NaTlO₂ (R-3m), -3% (0001) biaxial strain | PBEsol+D3(BJ) | strain-induced change in total energy: 16.62 meV atom⁻¹ | average in-plane normal stress (+ tensile, − compressive): -6.955 GPa
zinc silicon nitride (R-3m), +1.6% (0001) biaxial strain | DFT (PBEsol) | atomic volume: 8.7 Å³/atom
PdSiBr₇ (P-1) | r2SCAN+rVV10 | ΔE vs. competing phases: 29 meV atom⁻¹
B2 CaCd (Pm-3m) | AM05 | atomic volume: 26.4 Å³/atom
Cs₂(OH)Br (P2₁/m) | HSE06 hybrid DFT | computed energy gap: 5.00 eV
RbVMoO₆ (Pnma) | r2SCAN meta-GGA | ε(0): 11.0
BaCu2Ga (R-3m) | anisotropic Eliashberg theory in PBEsol | anisotropic Eliashberg Tc: 1.1 K
bismuth nickel manganese oxide (R3) | r2SCAN+U, at 0 K, by one route | Ps: 78.9 μC/cm²
InGaBN₃ (Imm2) | DFT (PBEsol) | lowest Γ-point phonon frequency excluding acoustic modes (imaginary reported as negative): 101.3 cm-1
La₂Fe₂Si₂N (C2/m) | r2SCAN meta-GGA | maximum local magnetic moment: 2.04 Bohr magnetons | magnetisation μ0M: 0.00 T | magnitude of the spin polarisation P at the Fermi energy: 0.0 % | lowest energy among non-FM spin configurations, referenced to FM: -199 meV per magnetic atom
In₂Ga₄O₉ (P6₃/mcm) | r2SCAN meta-GGA | effective mass of electrons: 0.24 m_e
rock salt lead polonide, (331) face | r2SCAN+rVV10 | surface energy γ: 0.45 J m⁻²
LuY₂O₃Cl₃ (Pmmn) | r2SCAN+D4 | density ρ: 5.17 g cm⁻³ | ΔE vs. competing phases: 45 meV atom⁻¹
bismuth manganite (R-3), transition: Curie | r2SCAN+U fit to orders, Monte Carlo | Curie temperature TC by total-energy mapping: 403 K; vs experiment: BiMnO3 (perovskite): Curie temperature 105 K
BaRuP (P4/nmm) | PBEsol with the coupling to phonons | Sommerfeld coefficient: 6.06 mJ/(mol K²)
GdCBr (C2/m) | r2SCAN+rVV10 | E_form: -1.27 eV/atom
HfTiCN (P4/mmm) | SevenNet-0 (machine-learned potential) | lowest Γ-point phonon frequency excluding acoustic modes (imaginary reported as negative): 155.2 cm-1
WMoS4 (Pm), sheet, 2 layers | optB88-vdW | cleavage energy: 0.46 J m⁻²
TiWRuAl (F-43m) | PET-MAD-S 1.6 (machine-learned potential) | lowest Γ-point phonon frequency excluding acoustic modes (imaginary reported as negative): 121.6 cm-1
thallous oxide (P6₃/mmc) | HSE06+D3 | atomic volume: 21.8 Å³/atom; vs experiment: Tl2O (R-3m): volume 22.51 Å³/atom (diffraction)
ReB2-type RuB2 (P63/mmc) | r2SCAN meta-GGA | density ρ: 7.63 g cm⁻³ | ΔE vs. competing phases: 16 meV atom⁻¹ | total DOS at the Fermi energy: 0.38 per eV per atom; vs experiment: RuB2 (Pmmn): density 7.567 g/cm³ (X-ray)
SrGa₂P₂ (R-3m) | DFT (PBE) | density ρ: 4.19 g cm⁻³ | ΔE vs. competing phases: 9 meV atom⁻¹ | atomisation energy per atom: 3.44 eV/atom
Ti₃Hg₂C₂ (R-3m) | r2SCAN meta-GGA | atomic volume: 14.4 Å³/atom
K₂MnOF₄ (P4/mmm) | r2SCANh | maximum local magnetic moment: 2.35 Bohr magnetons | magnetisation μ0M: 0.00 T | lowest energy among non-FM spin configurations, referenced to FM: -115 meV per magnetic atom
lanthanum ditelluride (Pma2) | r2SCAN+rVV10 | density ρ: 6.81 g cm⁻³ | ΔE vs. competing phases: -11 meV atom⁻¹ | atomisation energy per atom: 4.72 eV/atom | total DOS at the Fermi energy: 0.09 per eV per atom; vs experiment: LaTe2 (Fe2As structure, P4/nmm): density 6.82 g/cm³
rock salt magnesia, +1% (110) biaxial strain | GW (G0W0 from PBEsol) | computed direct band gap: 6.989 eV; vs experiment: unstrained MgO (Fm-3m): band gap 7.7 eV (approximate)
niobium indium carbide MAX phase | PET-MAD-S 1.6 (machine-learned potential) | E_form: -0.54 eV/atom
SbVC2 (R3m) | DFT-LDA | lowest Γ-point phonon frequency excluding acoustic modes (imaginary reported as negative): 96.93 cm-1
MgZnO₂ (R3m), -0.75% (0001) biaxial strain | PBE+D3 | computed direct band gap: 1.672 eV; vs experiment: MgZnO2 (alloy, P63mc): band gap 4.5 eV (film)
ZrBeZn (P6₃mc) | r2SCAN meta-GGA | E_form: -0.26 eV/atom
SnTaSeS (P3m1) | r2SCAN meta-GGA | E_form: -0.81 eV/atom
stetindite (cerium(IV) silicate) | HSE06 hybrid DFT | computed energy gap: 3.33 eV